Computed values

Compound & Space group & System & experimental value & Theory & Remark & Result \\
\hline
(Sc$_{0.375}$Lu$_{0.625}$)$_{2}$O$_{3}$ & Ia$\bar{3}$ & randomly substituted solid solution & - & HSE06 hybrid DFT & - & calculated band-gap energy 5.72 eV \\
FeAlW2O8 & P-1 & - & - & r2SCAN+U and HSE06 & - & static dielectric constant 22.8 \\
cadmium telluride (CdTe) & Pbca & - & CdTe (F-43m): hole mass = 0.72 mₑ (of the heavy hole) & r2SCAN+rVV10 & - & electron density-of-states effective mass 0.13 m_0; effective conduction band density of states (300 K) 1.1e+18 cm⁻³; ΔE to next CB 0.35 eV; effective hole mass 0.51 m_0; hole DOS mass m$_{dh}$ 0.66 m_0; hole effective density of states (Nv) at 300 K 1.3e+19 cm⁻³ \\
lanthanum germanide (La$_{3}$Ge$_{5}$) & Cmcm & - & - & r2SCAN meta-GGA & - & R(450 nm) 53 %; R(550 nm) 50 %; R(633 nm) 45 %; R(650 nm) 45 % \\
copper manganese oxide (CuMn$_{2}$O$_{6}$) & P$\bar{3}$1m & - & - & r2SCAN+U+rVV10 & - & J$_{s}$ 0.39 T; spin polarisation at the Fermi level 84 % \\
monoclinic HfO$_{2}$ & - & vacancy–C defect pair ($\mathrm{Va_{O}}$–$\mathrm{C_{O}}$) & - & HSE06 hybrid DFT & C_O–v_O(+8) may not be converged; shallow levels aren't counted & highest charge state in which the defect is stable 8 e \\
Cs$_{2}$GeI$_{2}$Br$_{2}$ & I4/mmm & - & - & r2SCAN+rVV10 shifted to the HSE06 gap & - & long-wavelength refractive index 2.42; clamped-ion dielectric permittivity ε(∞) 5.85; real refractive index (589 nm) 2.66; static electronic birefringence 0.645; birefringence at a wavelength of 589 nm 0.887; direct optical absorption onset E$_{onset}$ at 1 μm⁻¹ 1.31 eV \\
β-Li3PO4 & Pmn21 & O vacancy, site 2a at 0 0.82 0.83, in the growth that favours it most & - & r2SCAN with HSE06 band edges & further charges may be stable & ΔH$_{f}$ (E$_{F}$ = E$_{VBM}$ + E$_{g}$/2) 1.02 eV \\
Sc2InS & R-3m & - & - & r2SCAN meta-GGA & - & C11 140 GPa; C12 34.4 GPa; C13 62.5 GPa; C33 137 GPa; C44 58.3 GPa; C14 25.3 GPa \\
gold rhodium oxide (AuRhO$_{2}$) & R$\bar{3}$m & - & - & mBJ & - & electron band mass 0.61 m_0 \\
Sn (100) (I4$_{1}$/amd)/GaN (110) (F$\bar{4}$3m) junction & - & - & - & r2SCAN+rVV10 & - & shortest interatomic distance across the interface 2.25 Å; interface dipole potential -0.325 eV \\
L12 AlCu$_{3}$ & Pm$\bar{3}$m & - & - & rVV10 & - & lowest Γ-point phonon frequency excluding acoustic modes (imaginary reported as negative) 153.1 cm^-1 \\
strontium manganese vanadium oxide (SrMnVO$_{5}$) & Pbam & - & - & r2SCAN meta-GGA & - & maximum on-site magnetic moment 3.12 Bohr magnetons; J$_{s}$ 0.00 T; FM stabilisation energy against the most favourable competing order -81 meV per magnetic atom \\
Pr$_{2}$O$_{2}$Te & I4/mmm & substitutional Cl on the O site ($\mathrm{Cl_{O}}$), under the most favorable growth conditions for the defect & - & r2SCAN with HSE06 band edges & - & formation energy in the +1 charge state with the Fermi level at the valence band maximum 0.06 eV; formation energy in the 0 charge state with the Fermi level at the valence band maximum 2.34 eV \\
β-NaFeO2-type LiInSe$_{2}$ & - & Li antisite on the In site ($\mathrm{Li_{In}}$) & - & DD-RSH-CAM & - & (0/2−) thermodynamic transition level above the valence band edge 1.78 eV; (0/2−) thermodynamic transition level below the conduction band edge 1.53 eV \\
silver indium sulfide (AgIn$_{5}$S$_{8}$) & P$\bar{4}$2m & - & - & DFT (PBEsol) & - & C$_{13}$ 20.17 GPa; C$_{33}$ 35.22 GPa; C$_{44}$ 18.56 GPa; ν$_{H}$ 0.278; speed of sound (longitudinal, polycrystalline) 3.328 km/s; polycrystalline shear wave velocity 1.846 km/s \\
ordered Rb$_{0.5}$K$_{1.5}$CuAs & Pm & - & - & r2SCAN+rVV10 & - & size of the Cu NMR quadrupolar coupling C$_{Q}$ 47.6 MHz; highest nuclear quadrupole resonance frequency of copper 23.8 MHz \\
β-MgMoO$_{4}$(1 1 0) slab & - & - & - & r2SCAN meta-GGA & - & VBM depth below vacuum 7.16 eV \\
Pd-Zn compound Pd$_{2}$Zn & Pnma & Pd_Zn–Zn_Pd double antisite, charge: 0 & - & r2SCAN meta-GGA & - & energy cost of swapping two nearby atoms 0.90 eV \\
AuAgBiSe3 & P21/m & (010) surface, 8.2 Å film & - & HSE06 hybrid DFT & - & VBM depth below vacuum 5.34 eV \\
radium vanadium selenide (RaVSe$_{3}$) & Cmc2$_{1}$ & - & - & r2SCAN+rVV10 & - & magnitude of the V spin magnetic moment with spin-orbit coupling 1.13 Bohr magnetons; total m$_{s}$ (with SOC) 1.01 μB per formula unit \\
lanthanum hafnium niobium oxide (LaHfNbO$_{6}$) & P$\bar{3}$1c & at T = 600 K & - & r2SCAN meta-GGA & - & frequency at 50% cumulative lattice thermal conductivity for 100 nm grains 57 cm^-1; frequency at 90% cumulative lattice thermal conductivity for 100 nm grains 242 cm^-1 \\
Ta2VB2 & P4/mbm & - & - & r2SCAN meta-GGA & - & free-carrier plasma frequency 4.26 eV; Fermi velocity v$_{F}$ (rms) 5.24 ×10⁵ m/s; figure of merit ρ$_{0λ}$ 15.2 ×10⁻¹⁶ Ω m²; lowest plasma frequency ω$_{p}$ 4.03 eV; maximum Drude plasma frequency 4.69 eV; electrical resistivity times electron mean free path (ρ·λ) for transport along the best axis 12.9 ×10⁻¹⁶ Ω m² \\
a-Si$_{24.7}$Sr$_{8.2}$K$_{6.3}$O$_{60.8}$ & - & - & - & r2SCAN+rVV10 & a learned potential made the glass & phonon heat capacity C$_{v}$(500 K) in the harmonic approximation 0.782 kJ/(kg K); phonon heat capacity C$_{v}$(600 K) in the harmonic approximation 0.823 kJ/(kg K) \\
yttrium titanium platinum germanide (Y$_{2}$TiPt$_{4}$Ge$_{3}$) & P$\bar{4}$m2 & - & - & r2SCAN meta-GGA & - & free-carrier plasma frequency 2.38 eV; Fermi velocity v$_{F}$ (rms) 2.28 ×10⁵ m/s; figure of merit ρ$_{0λ}$ 23.0 ×10⁻¹⁶ Ω m²; lowest plasma frequency ω$_{p}$ 2.23 eV; maximum Drude plasma frequency 2.45 eV; electrical resistivity times electron mean free path (ρ·λ) for transport along the best axis 21.5 ×10⁻¹⁶ Ω m² \\
Zr-Pd-Ni compound Zr$_{2}$PdNi$_{2}$ & - & (100)-oriented film, thickness ≈ 10 Å, indices referred to the ordered cell, Au substituted for the outermost Ni & - & DFT (PBEsol) & - & average nearest-neighbour interatomic distance 2.566 Å; vertical height h between the lowest and highest atoms 9.206 Å; nearest-neighbour distance from a substitution site to the rest of the slab 2.653 Å \\
lithium zinc iron oxide (Li$_{4}$ZnFeO$_{6}$) & C2 & - & - & HSE06 hybrid DFT & - & maximum magnitude of the atomic-sphere moment μ(Fe) 2.67 Bohr magnetons; maximum magnitude of the atomic-sphere moment μ(O) 0.24 Bohr magnetons; maximum magnitude of the atomic-sphere moment μ(Zn) 0.17 Bohr magnetons \\
rubidium thallium copper chloride (RbTl$_{2}$CuCl$_{5}$) & I422 & - & - & r2SCAN+U+rVV10 & - & Rb 4p orbital occupancy per atom 6.0; DOS-weighted average of E − E$_{VBM}$ over occupied Rb 4p states -9.33 eV; Tl 6s orbital occupancy per atom 1.9; DOS-weighted average of E − E$_{VBM}$ over occupied Tl 6s states -3.12 eV; Tl 6p orbital occupancy per atom 0.8; Cu 3d orbital occupancy per atom 9.4 \\
ZnNiFeF6 & P42nm & - & - & r2SCAN+U & - & ω$_{max}$ 529 cm^-1; highest long-wavelength LO phonon frequency ω$_{LO}$ 527 cm^-1; average phonon frequency ⟨ω⟩ 269 cm^-1; θ$_{D}$ (from mean phonon frequency) 515 K; largest gap in the vibrational density of states (VDOS) 0 cm^-1; zero-point vibrational energy 50.0 meV atom⁻¹ \\
C$_{15}$H$_{19}$NO$_{4}$ & P$\bar{1}$ & - & - & r2SCAN+rVV10 shifted to the HSE06 gap & - & direct optical absorption onset E$_{onset}$ at 1 μm⁻¹ 4.42 eV; calculated energy difference ΔE (absorption onset minus band gap) 0.08 eV; direct optical absorption onset E$_{onset}$ at 10 μm⁻¹ 4.54 eV; direct absorption coefficient at 589 nm 0.00 per μm; ideal solar cell efficiency η (thickness L = 0.5 μm, direct absorption) 0.0 % \\
cesium gold fluoride (Cs$_{2}$AuF$_{4}$) & P4/mmm & - & - & r2SCAN meta-GGA & - & magnetic moment per atom 0.00 μ_B/atom \\
Ti$_{4}$GeC$_{3}$ MAX phase & - & - & - & r2SCAN meta-GGA & - & Ti RMS displacement per axis at 0 K 0.036 Å; Ge RMS displacement per axis at 0 K 0.043 Å; C RMS displacement per axis at 0 K 0.050 Å \\